{"formula": "La2Si2O7", "sg": "P1", "case": "Fe_La center, 1a site (0.06, 0.53, 0.48), most favorable growth conditions for the defect", "xc": "r²SCAN with HSE06 band edges", "remark": "further charges may be stable", "energy of formation for net charge -1 with the electron chemical potential at the VBM [eV]": 4.39, "energy of formation for net charge -2 with the electron chemical potential at the VBM [eV]": 9.62, "energy of formation for net charge -3 with the electron chemical potential at the VBM [eV]": 15.96}
{"formula": "In3RhGa2", "sg": "Immm", "xc": "DFT-HSE06", "wavenumber of the lowest-lying optical phonon at the Brillouin zone centre (negative if imaginary) [1/cm]": 30.37}
{"formula": "C6H8CdN10S2", "sg": "P21/c", "xc": "r²SCAN+rVV10", "Cd-site Vzz [×10²¹ V/m²]": 9.14, "EFG asymmetry (Cd)": 0.39, "S-site Vzz [×10²¹ V/m²]": 20.4, "EFG asymmetry (S)": 0.20, "absolute value of eQV_zz/h at the sulfur nucleus [MHz]": 34.3, "highest NQR transition frequency for S [MHz]": 17.2}
{"formula": "LiCaN", "sg": "P4_2/mmc", "xc": "GW (G0W0@r²SCAN)", "computed smallest valence-to-conduction band gap at the same k-point [eV]": 2.388}
{"formula": "BaAgSb", "sg": "I41md", "case": "(100) surface, 7.1 Å film", "xc": "DFT-r2SCAN", "vacuum work function [eV]": 3.33}
{"formula": "ordered MgSe0.5Te0.5", "sg": "P3m1", "case": "biaxial ε∥ = -0.5%, (0001) plane", "xc": "DFT-HSE06", "computed band gap Eg [eV]": 2.61}
{"formula": "Y2CuS4", "sg": "P2_1/m", "xc": "DFT-r2SCAN", "mean Bader charge on yttrium atoms [e]": 2.03, "mean Bader charge on copper atoms [e]": 0.48, "mean Bader charge on sulfur atoms [e]": -1.13}
{"formula": "Co2SbTe2", "sg": "P6_3/mmc", "xc": "r²SCAN+rVV10", "Co-site Vzz [×10²¹ V/m²]": -0.54, "EFG asymmetry (Co)": 0.00, "absolute value of eQV_zz/h at the cobalt nucleus [MHz]": 5.44, "highest NQR transition frequency for Co [MHz]": 1.17, "Sb-site Vzz [×10²¹ V/m²]": 16.3, "EFG asymmetry (Sb)": 0.00}
{"formula": "HfFeP", "sg": "Pnma", "xc": "DFT-r2SCAN", "elastic stiffness C44 [GPa]": 124, "elastic stiffness C55 [GPa]": 105, "elastic stiffness C66 [GPa]": 154}
{"formula": "C2N4O4S3", "sg": "C2/c", "case": "at 3 GPa", "xc": "r²SCAN+D3(BJ)", "mh* (harmonic average over directions) [m_e]": 2.087}
{"formula": "Ag3NbSe2S2", "sg": "Cmm2", "case": "small hole polaron", "xc": "r²SCAN+rVV10", "remark": "no self-trapped carrier was found", "trapping energy E_trap [eV]": 0.00}
{"formula": "crystalline Al on amorphous HfO2 with 2 O/nm² between them", "xc": "r²SCAN with HSE06 band edges", "remark": "a learned potential made the glass; doubtful", "ΦBp [eV]": 4.293}
{"formula": "La2Au3SnGe4", "sg": "P-4m2", "xc": "DFT-r2SCAN", "(ρλ)_max (worst transport axis) [×10⁻¹⁶ Ω m²]": 40.1}
{"formula": "ZrNb3O6", "sg": "R-3", "xc": "GW (G0W0@r²SCAN)", "computed smallest direct gap [eV]": 2.17, "QP renormalization factor Z_VBM": 0.75, "quasiparticle renormalization factor Z at the CBM": 0.76, "computed Eg^SOC [eV]": 1.95, "computed smallest direct gap including spin–orbit coupling (SOC) [eV]": 2.16}
{"formula": "CoNi6Ga", "sg": "P-6m2", "xc": "DFT-PBEsol", "average volume per atom [A^3/atom]": 10.7}
{"formula": "Li2SrNpBr8", "sg": "P-1", "xc": "r²SCAN+U", "energy above hull (E_hull) [meV per atom]": 39, "ρ [g cm⁻³]": 4.01}
{"formula": "Sc4Ge3", "sg": "I-43d", "xc": "DFT-r2SCAN", "absolute value of eQV_zz/h at the germanium nucleus [MHz]": 27.0, "highest NQR transition frequency for Ge [MHz]": 4.50}
{"formula": "Na2MgS2", "sg": "Ibam", "xc": "DFT-r2SCAN", "electron effective mass mn* (density of states) [m_e]": 0.30, "effective density of states in the conduction band at room temperature [per cm³]": 4.2e+18, "energy offset of the second conduction band from the first [eV]": 1.29, "hole mass [m_e]": 2.2, "hole DOS mass mdh [m_e]": 5.6, "NV (300 K) [per cm³]": 3.3e+20}
{"formula": "CaCuO2", "sg": "P4/mmm", "case": "+3.6% shear strain between [001] and [100]", "xc": "BLYP", "computed band gap Eg [eV]": 0.00, "measured": "unstrained CaCuO2 (P4/mmm): band gap = 1.5 eV"}
{"formula": "CoCuAl6", "sg": "Pmmm", "case": "neutral V_Co center, relative to the pure elements, supercell of 32 atoms", "xc": "DFT-PBEsol", "E_form [eV]": 1.39}
{"formula": "TaPd12Au3", "sg": "P4/mmm", "xc": "DFT-r2SCAN", "average volume per atom [A^3/atom]": 15.5}
{"formula": "ZrGaSb", "sg": "Fdd2", "xc": "DFT-r2SCAN", "Zr-site Vzz [×10²¹ V/m²]": -2.56, "EFG asymmetry (Zr)": 0.08, "absolute value of eQV_zz/h at the zirconium nucleus [MHz]": 10.9, "highest NQR transition frequency for Zr [MHz]": 3.27, "Ga-site Vzz [×10²¹ V/m²]": -7.20, "EFG asymmetry (Ga)": 0.69}
{"formula": "Zr2Ni2In", "sg": "P4/mbm", "xc": "DFT-r2SCAN", "unscreened Drude ħω_p [eV]": 3.59, "lowest of the three principal unscreened plasma energies [eV]": 2.42, "lowest plasmon energy [eV]": 15.30, "total solar absorptance of an opaque surface [%]": 43, "luminous transmittance of a 10 nm thick film [%]": 20, "spectral width of the indefinite-permittivity range [eV]": 0.00}
{"formula": "AgZn3Al2", "sg": "Pmc2_1", "xc": "DFT-r2SCAN", "interband ε2 at 0.5 eV": 161, "interband ε2 at 0.75 eV": 97, "interband ε2 at 1 eV": 64, "interband ε2 at 1.25 eV": 48, "interband ε2 at 1.5 eV": 51, "interband ε2 at 2 eV": 35}
{"formula": "Rb4CuSi2O7", "sg": "P-1", "xc": "DFT-r2SCAN", "shear elastic modulus [GPa]": 17.1, "Young modulus [GPa]": 44.5, "Poisson's ratio ν": 0.30, "ρ [g cm⁻³]": 3.68, "B [GPa]": 35.7, "universal anisotropy index A^U": 1.4}
{"formula": "Au(001)/Ti2N(111) (anti-rutile structure) stack", "xc": "r²SCAN+rVV10", "remark": "this method failed its lab check", "ideal work of separation [J m⁻²]": 2.96, "work of adhesion (capped at twice the metal surface energy) [J m⁻²]": 2.79, "contact angle θ [deg]": 0}
{"formula": "In2Ga3N5", "sg": "C2", "xc": "DFT-r2SCAN", "computed smallest direct gap [eV]": 1.01, "measured": "In2Ga3N5 (alloy, P63mc): band gap = 2.05 eV (film, optical transmission)"}
{"formula": "PtGaTaO6", "sg": "P4_2nm", "xc": "DFT-r2SCAN", "largest linear electro-optic coefficient [pm/V]": 1.75, "maximum electro-optic figure of merit n³r [pm/V]": 30.1, "largest electro-optic n³r normalised to the permittivity along the field [pm/V]": 1.58}
{"formula": "V3Co2Ir", "sg": "C2/m", "xc": "DFT-PBEsol", "remark": "without LO-TO splitting", "highest optical phonon frequency at Γ [1/cm]": 279}
{"formula": "Mg2Co3Ga", "sg": "R-3m", "case": "biaxial ε∥ = +2%, (0001) plane", "xc": "DFT-r2SCAN", "average DOS within approximately ±0.2 eV of the Fermi level [states/eV per atom]": 0.361, "spin polarization around the Fermi energy [%]": -21.05, "highest spin moment of any atom [μB]": 1.630, "strain-induced change in total energy [meV per atom]": 9.468, "average in-plane normal stress (+ tensile, − compressive) [GPa]": 5.102}
{"formula": "Rb2TlUCl8", "sg": "P2/m", "xc": "r²SCAN+U", "average volume per atom [A^3/atom]": 38.4}
{"formula": "CH3CoNa3O7P2", "sg": "P2_1/m", "xc": "DFT-HSE06", "computed band gap Eg [eV]": 4.70}